| Formula | Symmetry | System | Method | Remark | Result | observed |
|---|---|---|---|---|---|---|
| hexagonal elpasolite Cs2NaAlF6 | R-3m | electrons | r2SCAN + SOC | - | Seebeck coefficient at 300 K (doping 1e+18 per cm³) -397 μV/K; Seebeck coefficient at 300 K (doping 1e+19 per cm³) -207 μV/K; Seebeck coefficient at 300 K (doping 1e+20 per cm³) -65 μV/K | - |
| In<sub>4</sub>Au<sub>4</sub>Sr<sub>3</sub> | Immm | - | r2SCAN meta-GGA | - | absorption of a small sphere in water (400 to 700 nm) 20 μm²/μm³; absorption of a small sphere in water (700 to 1350 nm) 6.3 μm²/μm³ | - |
| Co<sub>2</sub>MnGe | Fm-3m | - | DFT (PBEsol) | - | magnetic moment 1.25 μB/atom | saturation moment per atom 1.272 μB (polycrystal, saturation magnetisation from M-H loops at 5 K) |
| Al4Sn2TeS | I-4 | - | DFT (PBEsol) | - | bulk modulus 50 GPa | - |
| Bi4Cu4Se9 | Pnma | - | r2SCAN meta-GGA | - | formation energy -0.31 eV/atom | - |
| ScBa<sub>2</sub>O<sub>4</sub> | I4/mmm | - | SevenNet-l3i5 (machine-learned potential) | without LO-TO splitting | highest zone-center phonon 446 cm-1 | - |
| ordered GeS<sub>0.6</sub>Te<sub>0.4</sub> | Immm | - | DFT-LDA | - | volume 21.3 Å³/atom | - |
| SbBTe | R-3m | - | HSE06 hybrid DFT | doubtful: it includes the strain energy of another functional's geometry | formation energy 0.58 eV/atom | - |
| Fe<sub>3</sub>Zr<sub>2</sub>Si | P6<sub>3</sub>/mmc | - | r2SCAN+DMFT at 600 K with a fixed double counting | - | magnetic ions' share of the states at the poorer edge of the gap by DMFT, taken as 0 if there is no gap or a wide band sets it 0.00 % | - |
| zinc-blende GeSi | F-43m | Au on Ge's site, in the growth that favours it most | r2SCAN with HSE06 band edges | further charges may be stable | formation energy with Fermi level in mid gap 1.36 eV | - |
| PrAlO3 | R-3c | at 300 K | r2SCAN meta-GGA | - | lattice thermal conductivity (a) 7.3 W/(m K); lattice thermal conductivity (b) 7.3 W/(m K); lattice thermal conductivity (c) 10 W/(m K) | - |
| Sr2Sb2O2Se3 | C2/m | - | r2SCAN meta-GGA | - | shear modulus 21.4 GPa; Young's modulus 54.9 GPa; Poisson ratio 0.28; density 5.29 g/cm³; hydrostatic bulk modulus 40.4 GPa; universal anisotropy index 1.1 | - |